Computed values

Crystal & Space group & Case & Functional & Remark & Result & experiment \\
\hline
normal spinel zinc ferrite & - & - & GW (G0W0 from r2SCAN) & - & calculated minimum vertical gap between the valence and conduction bands 2.38 eV; calculated band-gap energy (incl. SOC) 2.38 eV; quasiparticle weight at the valence band maximum 0.74; quasiparticle renormalization factor Z at the CBM 0.65 & smallest direct gap 2.3 eV (spinel, optical), band gap 1.9 eV (approximate value) \\
cubic Si(110) covered by tetragonal Co$_{2}$B(101) & - & - & r2SCAN+rVV10 & this method failed a lab check: work of separation & work of separation (WoS) 3.76 J/m² & - \\
C$_{21}$H$_{21}$NO & P1, #1 & - & r2SCAN+rVV10 & - & hole mass along the a-axis 3.6 mₑ & - \\
Y$_{2}$Se & P$\bar{3}$m1, #164 & - & r2SCAN+rVV10 & - & interband ε$_{2}$ at 3 eV 7.7; interband ε$_{2}$ at 5 eV 6.8 & - \\
GeI2 on GeS & - & - & HSE06 with r2SCAN's spin-orbit shift & - & calculated band gap E$_{g}$ of the bottom layer 2.38 eV; calculated band gap E$_{g}$ of the top layer 2.66 eV & - \\
TiTa$_{4}$Fe$_{5}$ & P4/mmm, #123 & - & r2SCAN & - & number of electrons in occupied 3d states per Ti atom 2.9; E$_{F}$-referenced center of mass of the occupied Ti 3d partial DOS -2.03 eV; number of electrons in occupied 5d states per Ta atom 4.0; E$_{F}$-referenced center of mass of the occupied Ta 5d partial DOS -2.84 eV; number of electrons in occupied 3d states per Fe atom 6.9; E$_{F}$-referenced center of mass of the occupied Fe 3d partial DOS -2.11 eV & - \\
KMgP$_{3}$O$_{9}$ & P$\bar{6}$c2, #188 & fluorine incorporated on the oxygen sublattice, Wyckoff position 12l (0.07, 0.41, 0.12) & r2SCAN with HSE06 band edges & - & photoluminescence linewidth at 300 K for recombination of a valence-band hole with the defect in charge state -1 0.91 eV & - \\
Sb$_{2}$SiS$_{6}$ & Fdd2, #43 & - & r2SCAN+rVV10 & - & crystallographic density D$_{x}$ 3.22 g/cc; formation energy ΔE$_{cp}$ relative to the most competing phases 15 meV per atom; cohesion energy 3.62 eV atom⁻¹ & - \\
InPS$_{4}$ & I$\bar{4}$, #82 & interstitial sulfur, at the allowed chemical potentials that minimize its formation energy & r2SCAN with HSE06 band edges & - & defect formation energy E^f for a mid-gap Fermi level 1.01 eV & - \\
copper(I) tetrabromoaluminate & P$\bar{4}$2c, #112 & - & r2SCAN+rVV10 & - & E above hull 0.0 meV per atom; cohesion energy 3.26 eV atom⁻¹; crystallographic density D$_{x}$ 4.08 g/cc & - \\
Mg$_{2}$CdO$_{3}$ & Cc, #9 & - & r2SCAN & - & c$_{V}$(298 K) 0.548 J/g·K & - \\
In$_{4}$Se$_{3}$S & P6$_{3}$mc, #186 & - & r2SCAN and r2SCAN+rVV10 & signs depend on the cell's orientation & electro-optical coefficient r13 0.35 pm/V; electro-optical coefficient r51 0.34 pm/V; electro-optical coefficient r33 -0.10 pm/V & - \\
YTiVIr$_{2}$ & I$\bar{4}$m2, #119 & - & PBEsol & - & volume 18.1 Å³ per atom & - \\
NaCoScCl$_{6}$ & P$\bar{3}$1c, #163 & - & r2SCAN+U & - & V$_{zz}$(Na) -0.178 ×10²¹ V/m²; quadrupole asymmetry parameter for sodium 0.00; Na quadrupolar coupling constant C$_{Q}$ (absolute value) 0.447 MHz; highest NQR transition frequency for Na 0.224 MHz; V$_{zz}$(Co) 8.19 ×10²¹ V/m²; quadrupole asymmetry parameter for cobalt 0.00 & - \\
lanthanum phosphate & P2$_{1}$/c, #14 & - & r2SCAN+D3 & - & G (polycrystalline average) 55.4 GPa; isotropic Young's modulus 144 GPa; Poisson's ratio (polycrystalline average) 0.300; elastic stiffness c11 260 GPa; elastic stiffness c12 75.1 GPa; elastic stiffness c13 71.5 GPa & shear modulus 58 GPa (polycrystal), Young's modulus 151 GPa (polycrystal), Poisson's ratio 0.28 (monazite) \\
TmAgSi & P$\bar{6}$2m, #189 & - & r2SCAN & - & 11 component of the elastic stiffness tensor in Voigt notation 174 GPa; 12 component of the elastic stiffness tensor in Voigt notation 53.4 GPa; 13 component of the elastic stiffness tensor in Voigt notation 68.5 GPa; 33 component of the elastic stiffness tensor in Voigt notation 178 GPa; 44 component of the elastic stiffness tensor in Voigt notation 75.0 GPa & - \\
Ca$_{2}$NiAuN & P4/mmm, #123 & - & r2SCAN & - & electronic density of states at the Fermi level N(E$_{F}$) 0.39 per eV per atom & - \\
La$_{5}$Ag$_{2}$Au$_{5}$ & C2/m, #12 & - & r2SCAN & - & absorption cross section per unit volume of a small sphere in water from 400 to 700 nm 31 μm²/μm³; absorption cross section per unit volume of a small sphere in water from 700 to 1350 nm 5.2 μm²/μm³ & - \\
AgCoF$_{3}$ & C2/m, #12 & - & r2SCAN+U & - & 44 component of the elastic stiffness tensor in Voigt notation 13.2 GPa; 55 component of the elastic stiffness tensor in Voigt notation 12.3 GPa; 66 component of the elastic stiffness tensor in Voigt notation 10.3 GPa; 15 component of the elastic stiffness tensor in Voigt notation -19.6 GPa; 25 component of the elastic stiffness tensor in Voigt notation 4.8 GPa; 35 component of the elastic stiffness tensor in Voigt notation -2.3 GPa & - \\
TaW2MnB4 & Pmm2 & - & r2SCAN & - & calculated E$_{gap}$ 0.00 eV & - \\
BaSrW$_{2}$O$_{8}$ & I$\bar{4}$, #82 & - & LDA & - & transverse elastic wave velocity in the polycrystal 2.118 km s⁻¹; θ$_{D}$ from elastic constants 287.5 K & - \\
TlSbSe & Cm, #8 & - & SCAN0 & - & calculated smallest direct gap 1.333 eV & - \\
chromium thiophosphate & P$\bar{1}$, #2 & - & r2SCAN+rVV10 & - & electron density-of-states effective mass 3.3 mₑ; effective density of states at the conduction band edge at 300 K 1.5e+20 per cm³; energy difference from the first conduction band to the next with the same spin 0.29 eV; m$_{h}$ 2.2 mₑ; hole DOS mass m$_{dh}$ 4.6 mₑ; N$_{v}$ at 300 K 2.5e+20 per cm³ & - \\
Hf2ZrPt4Sb4 & I-42m & Te on Sb's site, site 4c at 0 0.5 0 & r2SCAN with HSE06 band edges & further charges may be stable & E(+/0) - E$_{VBM}$ 1.44 eV; E$_{CBM}$ - E(+/0) 0.03 eV & - \\
Fe2IrB2 & P4/mbm & - & r2SCAN & - & crystallographic density D$_{x}$ 10.99 g/cc; formation energy ΔE$_{cp}$ relative to the most competing phases 88 meV per atom; cohesion energy 5.93 eV atom⁻¹; density of states at the Fermi level 0.55 per eV per atom & - \\
Ba$_{2}$IBrF$_{2}$ & P4mm, #99 & - & r2SCAN+rVV10 & - & in-plane electron effective mass m*$_{ab}$ 0.39 mₑ; effective mass of electrons along the crystallographic c axis 0.99 mₑ & - \\
cubic CrN(100) covered by orthorhombic Ba$_{2}$In$_{2}$O$_{5}$(100) & - & - & r2SCAN+rVV10 & - & shortest interatomic distance across the interface 1.73 Å & - \\
tetragonal Si$_{3}$Ge(112) [diamond structure (110)] covered by hexagonal WS$_{2}$(0001) & - & - & r2SCAN+rVV10 & - & work of separation (WoS) 0.27 J/m²; shortest interatomic distance across the interface 3.19 Å; interfacial dipole energy 0.03 eV & - \\
AgCuGeF$_{6}$ & P$\bar{3}$1c, #163 & - & r2SCAN & has imaginary modes; without LO-TO splitting & highest phonon wavenumber at q = 0 (without LO–TO splitting) 609 1/cm & - \\
TiNi4Pt3 & I4/mmm & - & r2SCAN & - & Curie temperature T$_{C}$ 33 K; mean-field ordering temperature 43 K; bandwidth of the spin-wave dispersion 257 meV & - \\
La$_{3}$Rh$_{2}$B$_{2}$N$_{3}$ & I4/mmm, #139 & - & r2SCAN & - & (ρλ)_max (worst transport axis) 40.6 ×10⁻¹⁶ Ω m² & - \\
C$_{12}$H$_{8}$CdN$_{4}$O$_{2}$ & P2$_{1}$/c, #14 & - & r2SCAN+rVV10 & - & hole eff. mass (11° from [101]) 3.0 mₑ; hole effective mass along [010] 4.6 mₑ; hole eff. mass (25° from [10$\bar{1}$]) 7.6 mₑ & - \\